Simulation summary

C7H3CdNO4 [P21/c] by r2SCAN+rVV10 -> volume per atom 10 Å3/atom
Cu2 H1 K3 O14 P4 [P1̄] by DFT-r2SCAN -> volume per atom 13 Å3/atom
Be2 C1 Mg1 N6 Ti5 [R3m] by DFT-r2SCAN -> volume per atom 9 Å3/atom
Al1 Na1 O4 Pt1 [Imma] by r2SCAN+rVV10 -> volume per atom 11 Å3/atom
Cu2 Ga1 Pd8 [C2/m] by DFT-r2SCAN -> volume per atom 14 Å3/atom
Ga2 In1 Zr2 [P4/mbm] by DFT-r2SCAN -> volume per atom 19 Å3/atom
Ag3 Rh4 Ti1 [P4/mmm] by PET-OMAD-S (machine-learned potential) -> volume per atom 15 Å3/atom
Ag1 Cl3 Ga1 Hg2 S1 [P1̄] by HSEsol -> volume per atom 26 Å3/atom
Sb2 Sn1 Te4 [R3̄m] by r2SCAN+rVV10 -> volume per atom 33 Å3/atom; vs observed: volume = 31.94 Å³/atom (diffraction)
Ru7 Ti1 [P6̄m2] by SevenNet-0 (machine-learned potential) -> volume per atom 14 Å3/atom
ordered CuAl₀.₅Ga₀.₅S₂ [I4̄], (1,1) superlattice by BEEF-vdW -> volume per atom 19 Å3/atom
SrCd2As2O8 [R-3] by SevenNet-l3i5 (machine-learned potential) -> volume per atom 14 Å3/atom